Simulation summary

We ran r2SCAN meta-GGA on hexagonal NbMn4P5 [P-6m2] and found that its cell volume per atom is 14.6 Å³ per atom.

When a random alloy of (Sr0.125Ca0.875)2SiO4 [P21/c] is calculated with r2SCAN meta-GGA, the cell volume per atom is 12.5 Å³ per atom.

We ran GFN1-xTB (tight binding) on monoclinic SiGe [P21] (-1% [100] uniaxial strain) and found that its cell volume per atom is 21.2 Å³ per atom.

When tetragonal FeVSbO6 [P42nm] is calculated with r2SCAN+U+rVV10, the cell volume per atom is 10.6 Å³ per atom.

We ran r2SCAN+rVV10 on triclinic C17H15N3OS [P-1] and found that its cell volume per atom is 9.2 Å³ per atom.

When C7H5P [Pc] is calculated with HSE06+D3, the cell volume per atom is 12.4 Å³ per atom.

In the lab, unstrained AgInO2 (R-3m) shows a volume of 14.63 Å³/atom (diffraction). We ran WC on delafossite AgInO2 [R-3m] (-2% uniaxial strain along [11-20]) and found that its cell volume per atom is 14.8 Å³ per atom.

We ran HSE06+D3 on trigonal PtHf11S24 [P-31m] and found that its cell volume per atom is 21.0 Å³ per atom.

When monoclinic Ni7PtAl4 [Pm] is calculated with HISS, the cell volume per atom is 11.5 Å³ per atom.

As measured, WSi2 (I4/mmm) has a volume of 13.48 Å³/atom (diffraction). When orthorhombic WSi2 [Fddd] is calculated with optB88-vdW, the cell volume per atom is 13.8 Å³ per atom.

We ran N12 on monoclinic AgLaPdPtAl2 [P2/m] (SL with (m, n) = (1, 1)) and found that its cell volume per atom is 19.0 Å³ per atom.

We ran N12 on MgCd3Hg2Se6 [P3m1] and found that its cell volume per atom is 28.4 Å³ per atom.

When Pd5P8S2 [P21/c] is calculated with r2SCAN+rVV10, the cell volume per atom is 17.3 Å³ per atom.

When monoclinic CoMn(PO4)2 [P21/m] is calculated with r2SCAN+U, the cell volume per atom is 11.2 Å³ per atom.

We ran DFT (PBEsol) on Ba2SrBi2 [P-3m1] and found that its cell volume per atom is 43.0 Å³ per atom.

We ran GFN1-xTB (tight binding) on rhombohedral Al4P2AsSb [R3m] and found that its cell volume per atom is 22.2 Å³ per atom.

Experimentally, C7H9N (C2/c) at ambient pressure has a volume of 9.41 Å³/atom (150 K, diffraction). We ran HSE06+D3 on monoclinic C7H9N [C2/c] (under 1.5 GPa pressure) and found that its cell volume per atom is 8.0 Å³ per atom.

We ran DFT (PBEsol) on cubic FrCdCl3 [Pm-3m] and found that its cell volume per atom is 28.6 Å³ per atom.

When triclinic C15H13NO5S [P-1] is calculated with r2SCAN+rVV10, the cell volume per atom is 9.6 Å³ per atom.

We ran r2SCAN+rVV10 on rhombohedral Na3LaS3 [R-3] and found that its cell volume per atom is 25.5 Å³ per atom.

We ran r2SCAN meta-GGA on BeInAlSiS6 [P31] and found that its cell volume per atom is 21.0 Å³ per atom.

We ran r2SCAN meta-GGA on hexagonal CaZnPb [P63/mmc] and found that its cell volume per atom is 26.1 Å³ per atom.

When monoclinic B2O2S [C2] is calculated with r2SCAN+rVV10, the cell volume per atom is 13.7 Å³ per atom.

When monoclinic Sc5SiO5 [C2/m] is calculated with r2SCAN meta-GGA, the cell volume per atom is 14.3 Å³ per atom.

We ran r2SCAN meta-GGA on CoBe3 [P4/mmm] and found that its cell volume per atom is 8.3 Å³ per atom.

When trigonal Ag2AlGaS4 [P3m1] (SL with (m, n) = (2, 2)) is calculated with DFT (PBEsol), the cell volume per atom is 18.1 Å³ per atom.

We ran DFT (PBEsol) on monoclinic Sn5Si7 [Cm] (under 1.5 GPa pressure) and found that its cell volume per atom is 26.4 Å³ per atom.

When hexagonal YC [P63/mmc] is calculated with optB88-vdW, the cell volume per atom is 16.6 Å³ per atom.

When tetragonal InGeO [P42/mcm] is calculated with r2SCAN+rVV10, the cell volume per atom is 20.2 Å³ per atom.

When SrSc2In9 [P4/mmm] is calculated with r2SCAN meta-GGA, the cell volume per atom is 24.4 Å³ per atom.

We ran r2SCAN+rVV10 on monoclinic C8H17B10NO [P21] and found that its cell volume per atom is 9.0 Å³ per atom.

We ran r2SCAN meta-GGA on tetragonal Ca2Au3Zn4Ga [P-4m2] and found that its cell volume per atom is 19.6 Å³ per atom.